Computed values

crystal & symmetry & case & functional & remark & smaller of the magnetic-ion shares of the valence and conduction band edge states in DMFT, taken as 0 when no gap exists or a wide band sets it [%] & electronic heat capacity coefficient by DMFT [mJ/(mol K²)] & experiment \\
\hline
Ti5Mn4 & C2/m, monoclinic & double counting: fixed, bands: pbesol, kelvin: 600 & PBEsol+DMFT at 600 K with a fixed double counting & - & 0.00 & 40.5 & - \\
L12 Ni3Ge & Pm-3m & double counting: fixed, bands: pbesol, kelvin: 600 & PBEsol+DMFT at 600 K with a fixed double counting & - & 0.00 & 7.80 & - \\
La12Co6Ga & Im-3, cubic & - & r2SCAN+DMFT at 600 K with a fixed double counting & - & 0.00 & 40.3 & - \\
Co5B16 & Pmma, orthorhombic & - & PBEsol+DMFT at 600 K with a fixed double counting & - & 0.00 & 12.0 & - \\
V3GeC & Cmcm, orthorhombic & - & PBEsol+DMFT at 600 K with a fixed double counting & - & 0.00 & 9.70 & - \\
Co3GaGe3 & P-1 & double counting: fixed, bands: r2scan, kelvin: 600 & r2SCAN+DMFT at 600 K with a fixed double counting & - & 0.00 & 2.8 & - \\
TaFeB & P-62m, hexagonal & double counting: fixed, bands: r2scan, kelvin: 600 & r2SCAN+DMFT at 600 K with a fixed double counting & - & 0.00 & 5.7 & - \\
ζ-Fe2N-type V2C & - & - & r2SCAN+DMFT at 600 K with a fixed double counting & - & 0.00 & 3.84 & VC0.5 (alloy, orthorhombic, Pbcn): Sommerfeld coefficient = 2.27 mJ/(mol K²) \\
Ni2Pt3 & P-1 & - & PBEsol+DMFT at 600 K with a fixed double counting & - & 0.00 & 37.5 & - \\
La4Ni3Ge & Pmm2 & - & r2SCAN+DMFT at 600 K with a fixed double counting & - & 0.00 & 18.32 & - \\
V4AlC3 MAX phase & P63/mmc, hexagonal & - & PBEsol+DMFT at 600 K with a fixed double counting & - & 0.00 & 8.16 & - \\
Ti2ZnN & P63/mmc & double counting: fixed, bands: pbesol, kelvin: 600 & PBEsol+DMFT at 600 K with a fixed double counting & - & 0.00 & 5.64 & - \\
PdTl2 & I4/mcm & - & r2SCAN+DMFT at 600 K with a fixed double counting & - & 0.00 & 2.85 & - \\
Sr3Ni8B8 & P-1, triclinic & - & PBEsol+DMFT at 600 K with a fixed double counting & - & 0.00 & 17 & - \\
Ti4Cr2Ge5 & Ibam, orthorhombic & - & r2SCAN+DMFT at 600 K with a fixed double counting & - & 0.00 & 25.1 & - \\
Hf2NiGe & P21/m, monoclinic & - & r2SCAN+DMFT at 600 K with a fixed double counting & - & 0.00 & 6.0 & - \\
SrRuO3 & P63/mmc & double counting: following, bands: pbesol, kelvin: 600 & PBEsol+DMFT at 600 K & - & 0.00 & 21.0 & SrRuO3 (Pnma): Sommerfeld coefficient = 30 mJ/(mol K²) (from 1 to 7 K, by relaxation calorimetry, on a polycrystal) \\
Ti4MoCo & Cmmm, orthorhombic & - & PBEsol+DMFT at 600 K with a fixed double counting & - & 0.00 & 30.48 & - \\
V5Te4 & C2/m, monoclinic & double counting: fixed, bands: r2scan, kelvin: 600 & r2SCAN+DMFT at 600 K with a fixed double counting & - & 0.00 & 51.3 & - \\
Tb3CoNi & C2/m, monoclinic & - & PBEsol+DMFT at 600 K with a fixed double counting & 4f levels left out & 0.00 & 12.05 & - \\
Sr6Ni & Pnma & - & PBEsol+DMFT at 600 K with a fixed double counting & - & 0.00 & 8.75 & - \\
α-Ta2C & P-3m1, trigonal & - & PBEsol+DMFT at 600 K with a fixed double counting & - & 0.00 & 1.68 & - \\
VS2 & I-4m2, tetragonal & double counting: fixed, bands: r2scan, kelvin: 600 & r2SCAN+DMFT at 600 K with a fixed double counting & - & 0.00 & 9.3 & - \\
NaFe4Sb12 & Cm & - & PBEsol+DMFT at 600 K with a fixed double counting & - & 0.00 & 83 & NaFe4Sb12 (Im-3): Sommerfeld coefficient = 145 mJ/(mol K²) (below 14 K, from the heat capacity, on a polycrystal) \\
W3MnB3 & Cmcm & - & r2SCAN+DMFT at 600 K with a fixed double counting & - & 0.00 & 21.98 & - \\
V3Rh2 & I4/mmm, tetragonal & double counting: fixed, bands: pbesol, kelvin: 600 & PBEsol+DMFT at 600 K with a fixed double counting & - & 0.00 & 16.5 & - \\
Ca4Ni2RhC5 & C2/m, monoclinic & - & PBEsol+DMFT at 600 K with a fixed double counting & - & 0.00 & 8.2 & - \\
NiPt & R-3m & double counting: fixed, bands: pbesol, kelvin: 600 & PBEsol+DMFT at 600 K with a fixed double counting & - & 0.00 & 20.8 & Pt0.5Ni0.5 (alloy, disordered fcc, Fm-3m): Sommerfeld coefficient = 12.81 mJ/(mol K²) (polycrystal, disordered, low-temperature specific heat) \\
FeBe2 & Fd-3m & double counting: fixed, bands: r2scan, kelvin: 600 & r2SCAN+DMFT at 600 K with a fixed double counting & - & 0.00 & 18.6 & FeBe2 (P63/mmc): Sommerfeld coefficient = 4.32 mJ/(mol K²) \\
Co2Si & Pnma, orthorhombic & - & PBEsol+DMFT at 600 K with a fixed double counting & - & 0.00 & 14.43 & - \\
Y2NiZn16 & R3m, rhombohedral & - & r2SCAN+DMFT at 600 K with a fixed double counting & - & 0.00 & 15 & - \\
NiSi & Pmmn & double counting: fixed, bands: r2scan, kelvin: 600 & r2SCAN+DMFT at 600 K with a fixed double counting & - & 0.00 & 1.2 & NiSi (Pnma): Sommerfeld coefficient = 1.73 mJ/(mol K²) \\